{"compound": "As₂SSc₃", "space_group": "Immm", "system": "(103) surface", "method": "r2SCAN", "E_surf [J/m²]": 0.69}
{"compound": "lithium bismuthate (LiBiO₃)", "space_group": "R3c", "method": "PBEsol", "crystallographic density Dx [g/cm3]": 7.532, "mean NN distance [Å]": 2.027, "a-axis length [Å]": 5.323, "unit-cell parameter c [Å]": 14.23, "mean distance between the bismuth site and the 6 closest atoms [Å]": 2.126}
{"compound": "Bi₈Se₉", "space_group": "R3̄m", "method": "r2SCAN+rVV10", "mean Bader atomic volume of bismuth [Å³]": 27.1, "mean Bader atomic volume of selenium [Å³]": 32.2}
{"compound": "silver thioarsenate (Ag₃AsS₄)", "space_group": "I4̄2m", "method": "evGW@r2SCAN", "calculated Eg (direct) [eV]": 1.676}
{"compound": "Mn2AlB2 MAB phase", "space_group": "Cmmm", "system": "spins parallel", "experiment": "Mn2AlB2 (Cmmm): band gap 0 eV (metallic, no gap)", "method": "HSE03", "calculated band gap Eg [eV]": 0.00}
{"compound": "Ba₂MnO₆U", "space_group": "Fm3̄m", "experiment": "Curie temperature 55 K, Curie-Weiss temperature -5 K ((NH4)3FeF6 type, fit from 77 to 1200 K, magnetic susceptibility)", "method": "r2SCAN+U", "magnetic ordering (Curie) temperature [K]": 46, "MFA critical temperature Tc [K]": 56, "paramagnetic Curie–Weiss temperature [K]": 56, "spin-wave bandwidth [meV]": 11}
{"compound": "a-Sn₀.₆₄Zn₀.₂₅Ge₀.₁₁O₁.₇₅", "method": "r2SCAN+rVV10", "remark": "a learned potential made the glass", "mean Z*_Ge [e]": 3.61, "mean Z*_O [e]": -2.04, "mean Z*_Sn [e]": 4.08, "mean Z*_Zn [e]": 2.23}
{"compound": "Au8AlSn2", "space_group": "C2/m", "method": "r2SCAN", "Au 5d PDOS per atom integrated over occupied states": 9.7, "centroid of the occupied Au 5d PDOS (EF = 0) [eV]": -4.70, "Al 3p PDOS per atom integrated over occupied states": 2.5, "centroid of the occupied Al 3p PDOS (EF = 0) [eV]": -4.63, "Sn 5s PDOS per atom integrated over occupied states": 1.7, "centroid of the occupied Sn 5s PDOS (EF = 0) [eV]": -7.20}
{"compound": "AsS₂Sc₄Se", "space_group": "P2/m", "method": "r2SCAN", "elastic constant C44 [GPa]": 77.4, "elastic constant C55 [GPa]": 78.1, "elastic constant C66 [GPa]": 59.6, "elastic constant C15 [GPa]": -23.1, "elastic constant C25 [GPa]": 24.8, "elastic constant C35 [GPa]": 1.2}
{"compound": "Ba₃KO₆Ta", "space_group": "R3̄c", "method": "r2SCAN", "E_hull [meV/atom]": 0.0, "atomization energy per atom [eV atom⁻¹]": 5.84, "crystallographic density Dx [g/cm3]": 6.32, "SOC-corrected formation energy [eV atom⁻¹]": -2.938}
{"compound": "Eu₃Ni₆Si₂", "space_group": "Im3̄m", "method": "r2SCAN", "shear modulus [GPa]": 53.0, "elastic modulus [GPa]": 135, "ν": 0.27, "crystallographic density Dx [g/cm3]": 8.30, "bulk modulus of elasticity [GPa]": 97.3, "universal anisotropy index A^U": 0.52}
{"compound": "AuOTi₃", "space_group": "Cmcm", "method": "r2SCAN", "reflectivity at 450 nm [%]": 54, "reflectivity at 550 nm [%]": 55, "reflectivity at 633 nm [%]": 59, "reflectivity at 650 nm [%]": 59}
{"compound": "Na2SrCl4", "space_group": "Cmcm", "method": "r2SCAN+rVV10", "elastic constant C11 [GPa]": 63.0, "elastic constant C12 [GPa]": 20.0, "elastic constant C13 [GPa]": 17.4, "elastic constant C22 [GPa]": 36.4, "elastic constant C23 [GPa]": 21.3, "elastic constant C33 [GPa]": 50.0}
{"compound": "C₃Ta₄", "space_group": "R3̄m", "method": "r2SCAN", "compression modulus [GPa]": 303}
{"compound": "O₂Rb₃Tl", "space_group": "Pmmn", "method": "HSE06", "calculated minimum direct band gap [eV]": 1.71, "calculated Eg^SOC [eV]": 1.66, "calculated spin-orbit-corrected direct band-gap energy [eV]": 1.74}
{"compound": "Fe₀.₆₂Zr₀.₂P₀.₁₈ amorphous alloy", "method": "r2SCAN", "remark": "a learned potential made the glass", "vibrational specific heat (harmonic, T = 100 K) [J g⁻¹ K⁻¹]": 0.232, "vibrational specific heat (harmonic, T = 150 K) [J g⁻¹ K⁻¹]": 0.311, "vibrational specific heat (harmonic, T = 200 K) [J g⁻¹ K⁻¹]": 0.353, "vibrational specific heat (harmonic, T = 250 K) [J g⁻¹ K⁻¹]": 0.376, "vibrational specific heat (harmonic, T = 300 K) [J g⁻¹ K⁻¹]": 0.390, "vibrational specific heat (harmonic, T = 400 K) [J g⁻¹ K⁻¹]": 0.405}
{"compound": "AsCl₃Sr₃", "space_group": "Pm3̄m", "method": "r2SCAN+rVV10", "electron effective mass [m₀]": 0.51}
{"compound": "film of a-TiO₁.₂₂N₀.₅₂ on Ge", "method": "dielectric-dependent PBE0", "remark": "a learned potential made the glass; this method failed its lab check", "calculated forbidden gap width of the dielectric [eV]": 3.086}
{"compound": "MgCd2HgSSe3", "space_group": "Pm", "method": "r2SCAN+SOC", "E_f [eV atom⁻¹]": -0.82}
{"compound": "CaPt3Ga4", "space_group": "P4/mmm", "method": "r2SCAN", "interband imaginary permittivity ε″ at 3 eV": 7.6, "interband imaginary permittivity ε″ at 5 eV": 5.7}
{"compound": "MoSe", "space_group": "I4/mmm", "method": "r2SCAN+rVV10", "calculated band gap Eg [eV]": 0.00}
{"compound": "Gd₂BiO₂(101)/Y₂O₃(110) interface", "method": "r2SCAN+rVV10", "remark": "this method failed a lab check: work of separation", "work of separation W_sep [J/m²]": 1.72}
{"compound": "Zn4SSeTe2", "space_group": "R3m", "method": "Stillinger-Weber (force field)", "remark": "without LO-TO splitting", "ω_max(Γ) [cm-1]": 414}
{"compound": "Cl₈H₂TcTl", "space_group": "C2/m", "method": "HSE06", "calculated minimum direct band gap [eV]": 0.79}